Calculated properties

TiGa3 (Pm-3m, cubic) by r2SCAN, harmonic => upper edge divided by lower edge of the lowest-frequency gap in the r2SCAN phonon spectrum (set to 1 without a gap) 1, E_ZPE (r2SCAN) 28.0 meV atom⁻¹, r2SCAN phonon entropy S_ph(298 K) 140.0 J/(mol K)
Ti3NbCo4 (P4/mmm, tetragonal) by PBEsol+DMFT => linear specific heat coefficient γ 27.648 mJ/(mol K²)
Ti6ZnSn (P4/mmm, tetragonal), +0.75% equibiaxial strain in (001) by PBEsol+DMFT => linear specific heat coefficient γ 27.824 mJ/(mol K²)
cubic BaNbO3, P = 10 GPa by PET-OMAD-S (machine-learned potential) => lowest zone-centre optic mode frequency (negative when imaginary) 150.4 cm^-1, direction-averaged CLTE at 300 K 5.675 ×10⁻⁶ K⁻¹, thermodynamic Grüneisen parameter γ_th at 300 K 1.488, C_p at 300 K 100.20 J/(mol K), standard entropy at 298.15 K 104.15 J/(mol K)
Suzuki phase Li6MgBr8 by r2SCAN => vibrational contribution to the entropy at 50 K 74 J/(mol K), vibrational contribution to the entropy at 100 K 212 J/(mol K), vibrational contribution to the entropy at 200 K 422 J/(mol K), vibrational contribution to the entropy at 298 K 560 J/(mol K), vibrational contribution to the entropy at 600 K 814 J/(mol K), vibrational contribution to the entropy at 1000 K 1004 J/(mol K)
Cu3Zn2Si (P63/mmc) by r2SCAN => energy above the convex hull 77 meV atom⁻¹, E_coh per atom 3.24 eV per atom, electronic DOS g(E_F) 0.21 per eV per atom, unrenormalized Sommerfeld coefficient γ_0 3.00 mJ/(mol K²), calculated density 7.56 g/cm3
Ba2RhTaO6 (P6_3/mmc, hexagonal) by r2SCAN => C_V at 50 K 42 J/(mol K), C_V at 100 K 97 J/(mol K), C_V at 200 K 165 J/(mol K), C_V at 298 K 199 J/(mol K), C_V at 600 K 234 J/(mol K), C_V at 1000 K 244 J/(mol K)
C54 TiSi2 by r2SCAN+DMFT at 600 K with a fixed double counting => percentage of magnetic-ion-derived states at the poorer edge of the DMFT gap E_g, reported as 0 if E_g is zero or set by a wide band 0.00 %, electronic heat capacity coefficient by DMFT 2.64 mJ/(mol K²); vs lab value: Sommerfeld coefficient 3.36 mJ/(mol K²) (from 1.6 to 22 K, from the heat capacity, on a single crystal)
La2AgGa (Fm-3m, cubic) by r2SCAN => energy above the convex hull 25 meV atom⁻¹, E_coh per atom 3.85 eV per atom, electronic DOS g(E_F) 0.80 per eV per atom, unrenormalized Sommerfeld coefficient γ_0 7.52 mJ/(mol K²), calculated density 6.86 g/cm3
CaCu2C2 (Fddd) by PBEsol+DMFT => linear specific heat coefficient γ 5.645 mJ/(mol K²)
C20H12MnN2O4 (C2/c, monoclinic) by r2SCAN+rVV10 => vibrational contribution to the entropy at 50 K 51 J/(mol K), vibrational contribution to the entropy at 100 K 129 J/(mol K), vibrational contribution to the entropy at 200 K 273 J/(mol K), vibrational contribution to the entropy at 298 K 398 J/(mol K), vibrational contribution to the entropy at 600 K 745 J/(mol K), vibrational contribution to the entropy at 1000 K 1104 J/(mol K)
Mo4Zn5 (I4/mmm, tetragonal) by r2SCAN => energy above the convex hull 99 meV atom⁻¹, E_coh per atom 3.28 eV per atom, electronic DOS g(E_F) 0.26 per eV per atom, unrenormalized Sommerfeld coefficient γ_0 5.49 mJ/(mol K²), calculated density 8.96 g/cm3
cubic Laves phase ScNi2 by r2SCAN => energy above the convex hull 0.0 meV atom⁻¹, E_coh per atom 4.93 eV per atom, electronic DOS g(E_F) 0.63 per eV per atom, unrenormalized Sommerfeld coefficient γ_0 4.41 mJ/(mol K²), calculated density 6.71 g/cm3
Ti2GeN (P63/mmc) by PBEsol+DMFT => linear specific heat coefficient γ 5.768 mJ/(mol K²)
SrPdGe3 (I4mm, tetragonal) by r2SCAN => energy above the convex hull 0.0 meV atom⁻¹, E_coh per atom 4.07 eV per atom, electronic DOS g(E_F) 0.34 per eV per atom, unrenormalized Sommerfeld coefficient γ_0 4.05 mJ/(mol K²), calculated density 6.62 g/cm3
Sr2Np2O7 (P2_1/m, monoclinic) by r2SCAN => C_V at 50 K 48 J/(mol K), C_V at 100 K 114 J/(mol K), C_V at 200 K 192 J/(mol K), C_V at 298 K 228 J/(mol K), C_V at 600 K 261 J/(mol K), C_V at 1000 K 270 J/(mol K)
CsKC4N6 (C2/c) by r2SCAN => vibrational contribution to the entropy at 50 K 59 J/(mol K), vibrational contribution to the entropy at 100 K 137 J/(mol K), vibrational contribution to the entropy at 200 K 245 J/(mol K), vibrational contribution to the entropy at 298 K 320 J/(mol K), vibrational contribution to the entropy at 600 K 478 J/(mol K), vibrational contribution to the entropy at 1000 K 610 J/(mol K)
LaPtAs (P6_3/mmc, hexagonal) by r2SCAN => energy above the convex hull 0.0 meV atom⁻¹, E_coh per atom 5.63 eV per atom, electronic DOS g(E_F) 0.20 per eV per atom, unrenormalized Sommerfeld coefficient γ_0 1.41 mJ/(mol K²), calculated density 10.03 g/cm3, SOC-corrected formation energy -1.451 eV per atom
LuTi2Ir2 (I4/mmm) by PBEsol+DMFT => linear specific heat coefficient γ 12.695 mJ/(mol K²)
TaNi4Cu (F-43m, cubic) by r2SCAN => energy above the convex hull 40 meV atom⁻¹, E_coh per atom 5.26 eV per atom, electronic DOS g(E_F) 0.62 per eV per atom, unrenormalized Sommerfeld coefficient γ_0 8.82 mJ/(mol K²), calculated density 11.31 g/cm3, SOC-corrected formation energy -0.187 eV per atom
LaMg3N3 (P6_3/mmc, hexagonal) by PET-MAD, harmonic, at constant volume, on a structure that the potential relaxed and DFT didn't => MLIP harmonic C_V(298 K) 140.7 J/(mol K)
LaHfO2(AsO4) (P-1, triclinic) by PET-MAD, harmonic, on a structure that the potential relaxed and DFT didn't => ω_upper/ω_lower of the lowest phonon gap (MLIP, 1 if none) 1, E_ZP (ML potential) 68.1 meV atom⁻¹, harmonic lattice entropy at 298 K from ML force field phonons 182.7 J/(mol K)
ScNi4Cu2 (I4/mmm, tetragonal) by r2SCAN => energy above the convex hull 109 meV atom⁻¹, E_coh per atom 4.47 eV per atom, electronic DOS g(E_F) 0.60 per eV per atom, unrenormalized Sommerfeld coefficient γ_0 9.87 mJ/(mol K²), calculated density 7.92 g/cm3
NbV2N (C2/m, monoclinic) by PBEsol+DMFT => linear specific heat coefficient γ 7.720 mJ/(mol K²)